Calculated properties

- Fe3Sn [Pm-3m]: r²SCAN K0 140 GPa
- GeGa2Te4 [R-3m]: LDA K0 40 GPa
- Ba2YGaTe5 [Cmc21]: r2SCAN+rVV10 K0 33 GPa
- Sr2Ge4TeO12 [P4/nbm]: r²SCAN K0 118 GPa
- geikielite (MgTiO3): r²SCAN K0 179 GPa [experimental value: bulk modulus 161 GPa (single crystal, high-pressure single-crystal X-ray diffraction)]
- Fe2VS4 [Cm]: r²SCAN K0 74 GPa
- chalcopyrite ZnSnP2 [I-42d]: r²SCAN K0 74 GPa [experimental value: bulk modulus 69.4 GPa (chalcopyrite, 298 K)]
- C9H19NO7 [P1]: r2SCAN+rVV10 K0 20 GPa